Calculated properties

We ran GGA-PBEsol on Ba (Im$\bar{3}$m, cubic) and found that its crystal density is 3.942 g/cm³, its average nearest-neighbor distance ⟨d$_{NN}$⟩ is 4.220 angstrom, its lattice parameter a is 4.873 angstrom and its mean bond length between the Ba site and its 8 nearest neighbours is 4.220 angstrom. Experimentally, it has a density of 3594 kg/m³, or 3.594 g/cm³ (bcc) and a = 5.025 Å (cI2). We ran PBE+D3(BJ) on Sn substituting for In in InGa3Se3S (P3m1) (under +2% of biaxial strain in the (0001) plane (on the ordered crystal's own axes), 1 in 4) and found that its lattice parameter a is 3.863 angstrom, its lattice parameter c is 15.77 angstrom, its doped-site bond distance d$_{avg}$, averaged over the 4 nearest neighbours is 2.656 angstrom and its volumetric strain based on volume per atom is 0.065 %. We ran r2SCAN, from the optical spectrum on BaGe3 (I4/mmm) and found that its free-carrier plasma energy is 4.31 eV. We ran r2SCAN+U+rVV10 on K$_{2}$MoBr$_{4}$ (P4/mmm, tetragonal) and found that its crystal density is 3.47 g/cm³ and its energy relative to the most stable decomposition products is 60 meV/atom. When hexagonal close-packed Ti is calculated with GFN1-xTB (tight binding), the average volume per atom is 18 Å³ per atom. In experiments on Ti (P63/mmc), the volume is 17.66 Å³/atom (diffraction). When MnFeAs (P$\bar{6}$2m, hexagonal) (transition: Curie) is calculated with PBE force theorem, mean field, the mean-field Curie temperature from the magnetic force theorem is 1032 K. When SrPdGe (Pnma) is calculated with r²SCAN, the computed E$_{gap}$ is 0.0 eV. When Lu2AgAuO4 (P2/m) is calculated with r²SCAN, the electron DOS mass is 0.72 m_0, the smallest principal value of the conduction-band effective mass tensor is 0.35 m_0, the electron effective mass in the heaviest direction is 1.33 m_0, the energy separation to the next conduction band at the CBM is 1.11 eV, the DOS effective mass m$_{d}$* for holes is 3.06 m_0 and the minimum eigenvalue of the hole effective-mass tensor is 0.75 m_0. We ran r2SCAN+rVV10 on CsAuBr4 (#14) and found that its average volume per atom is 35 Å³ per atom. When KBiO$_{2}$ (C2/c, monoclinic) is calculated with r²SCAN, the ΔE$_{f}$ is -1.5 eV/atom. When Gd3Si5 (P-62m) is calculated with GGA-PBE, the ΔE$_{f}$ is -0.7 eV/atom. When Sr$_{2}$BiO$_{2}$(AsO$_{4}$) (Cmc2$_{1}$, orthorhombic) is calculated with r²SCAN, the crystal density is 5.57 g/cm³, the energy relative to the most stable decomposition products is 4 meV/atom and the energy of cohesion is 4.86 eV/atom. When CdPbS2 (P-4m2) is calculated with rev-vdW-DF2, the harmonic average of the effective mass of holes over crystal directions is 0.811 m_0. When Sc2Nb4GaSi3 (Amm2) is calculated with a learned potential, which relaxed it where DFT didn't, the MLFF-relaxed volume is 16.70 Å³ per atom, the ΔE$_{f}$ (MLIP-only relaxation) is -0.628 eV/atom and the ML-potential energy above competing phases at the potential's own optimised structure is 92 meV/atom. When ilmenite-type MgSnO3 (R-3) is calculated with r2SCAN+rVV10, the crystal density is 5.67 g/cm³, the energy relative to the most stable decomposition products is 5 meV/atom and the energy of cohesion is 5.14 eV/atom. When Ca4MnO6 (R-3c) (element: Ca) is calculated with harmonic phonons (r2SCAN, with PBE+U's Born charges), the r2SCAN rms vibrational amplitude of Ca per Cartesian direction at 0 K is 0.0462 angstrom and the r2SCAN rms vibrational amplitude of Ca per Cartesian direction at 298 K is 0.077 angstrom. We ran r²SCAN on ReAlSi (Cmcm, orthorhombic) and found that its crystal density is 9.95 g/cm³, its energy relative to the most stable decomposition products is 49 meV/atom and its energy of cohesion is 5.69 eV/atom. We ran GGA-PBE on Cs$_{2}$MoO$_{4}$ (P6$_{3}$mc, hexagonal) and found that its ΔE$_{f}$ is -2.1 eV/atom. As measured, Cs2MoO4 (Pnma) has a formation enthalpy of -1514.6 kJ/mol. We ran r2SCAN+rVV10 on KAcPo2 (P-3m1) and found that its ΔE$_{f}$ is -1.5 eV/atom. When VW$_{4}$GaB$_{2}$ (I4/mcm, tetragonal) is calculated with r²SCAN, the compression modulus is 297 GPa. When Mn$_{2}$RhPd (Fm$\bar{3}$m, cubic) is calculated with GGA-PBE, the crystal density is 9.13 g/cm³, the energy relative to the most stable decomposition products is 99 meV/atom, the energy of cohesion is 4.48 eV/atom and the DOS at the Fermi level is 0.34 per eV per atom. We ran GGA-PBE on DySI (R$\bar{3}$m, rhombohedral) and found that its crystal density is 5.15 g/cm³ and its energy relative to the most stable decomposition products is 28 meV/atom. Measurements on DySI (hexagonal) find a density of 5.23 g/cm³ (X-ray density). When NaTaMoO$_{6}$ (R3, rhombohedral) is calculated with r2SCAN, of the electrons alone, at long wavelengths, the refractive index (RI) is 2.293 and the Δn is 0.100. We ran GGA-PBE on LaRuSi3 (I4mm) and found that its ΔE$_{f}$ is -0.7 eV/atom.